DFT results

Task: estimate the r2SCAN+U+rVV10 result for molybdenum tetrafluoride (MoF$_{4}$) in P1.
Answer: mean phonon frequency ⟨ω⟩ for Mo atoms 262 cm⁻¹ and mean phonon frequency ⟨ω⟩ for F atoms 340 cm⁻¹

Task: estimate the r2SCAN result for Ti$_{2}$Co$_{5}$GaB$_{2}$ (titanium cobalt gallium boride) in P4/mbm.
Answer: local magnetic moment on Ti -0.08 μ_B

Q: What does r2SCAN give for intermetallic Sc$_{2}$ZrZn$_{5}$ in I4/mmm?
A: The imaginary part of the interband dielectric function at 3 eV is 16 and the imaginary part of the interband dielectric function at 5 eV is 9.0.

Task: estimate the r2SCAN+rVV10 result for CsAuSe in Cmcm.
Answer: cell volume per atom 34.9 Å³ per atom
In the lab, it shows a volume of 35.34 Å³/atom (diffraction).

Task: estimate the LAK result for EuZn$_{2}$P$_{2}$ (europium zinc phosphide) in P-3m1.
Answer: cell volume per atom 20.5 Å³ per atom

Q: What does r2SCAN give for TcNi2 in Immm?
A: The shear modulus is 116 GPa and the modulus of elasticity in tension is 306 GPa.

Q: What does r2SCAN give for Nb2O3 in R-3 (at 300 K)?
A: The κ$_{L}$ along a in a single 100 nm grain is 5.9 W/(m·K), the lattice thermal conductivity κ$_{L}$ of an individual 100 nm crystallite along the b axis is 5.9 W/(m·K) and the κ$_{L}$ along c in a single 100 nm grain is 6.8 W/(m·K).

Q: What does r2SCAN give for Pb$_{3}$Zr$_{2}$TiO$_{9}$ (lead zirconium titanium oxide) in P3m1 (remark: signs depend on the cell's orientation)?
A: The e15 coefficient is -7.65 C/m2, the e22 coefficient is -2.71 C/m2, the e31 coefficient is -1.92 C/m2 and the e33 coefficient is -2.39 C/m2.

Task: estimate the MACE-MPA-0 (machine-learned potential) result for intermetallic NiPd$_{2}$Fe in P4/mmm.
Answer: c$_{44}$ 108.4 GPa, Poisson's ratio (Voigt–Reuss–Hill average) 0.301, isotropic aggregate V$_{P}$ 5.274 km/s, transverse wave speed c$_{T}$ in a polycrystalline solid 2.813 km/s and Debye temperature from elastic constants 391.3 K

Q: What does r2SCAN, quasi-harmonic to first order give for alpha-Ba$_{2}$ZrF$_{8}$?
A: The r2SCAN-calculated average linear thermal expansivity at T = 300 K is 24.1 10⁻⁶/K, the r2SCAN-calculated mean Grüneisen constant at 300 K is 1.48 and the constant-volume thermal pressure coefficient at 300 K from the r2SCAN functional is 3.60 MPa/K.

Q: What does PET-OMAD-S (machine-learned potential) give for fluorite-type magnesium fluoride?
A: The cell volume per atom is 10.0 Å³ per atom.
Experiment gives MgF2 (P42/mnm) a volume of 10.73 Å³/atom (diffraction).

Task: estimate the r2SCAN, for the best-conducting or the mean polarisation result for Nb$_{6}$Si$_{5}$ (niobium silicide) in Ibam (remark: above a zero of ε1 at 1.14 eV that is too damped to count).
Answer: lowest plasmon energy ħω_p (highest-conductivity or averaged polarization) 20.84 eV

Task: estimate the r2SCAN result for intermetallic Mg$_{3}$HfPt$_{2}$ in Pmc2$_{1}$.
Answer: absorption cross section per unit volume of a small sphere in water from 400 to 700 nm 20 μm²/μm³ and absorption cross section per unit volume of a small sphere in water from 700 to 1350 nm 4.7 μm²/μm³

Q: What does r2SCAN give for MgRuTaO6 in P42nm?
A: The electron eff. mass (ab plane) is 2.9 m₀ and the electron effective mass along the c axis is 4.8 m₀.

Q: What does r2SCAN+rVV10 give for Nd$_{2}$(C$_{3}$H$_{2}$O$_{6}$)$_{3}$·6H$_{2}$O in R32 (remark: without LO-TO splitting)?
A: The highest Γ-point phonon frequency is 3594 cm⁻¹.

Q: What does r2SCAN give for Hf3Au2In3 in P-62m?
A: The formation energy from the elements is -0.39 eV per atom.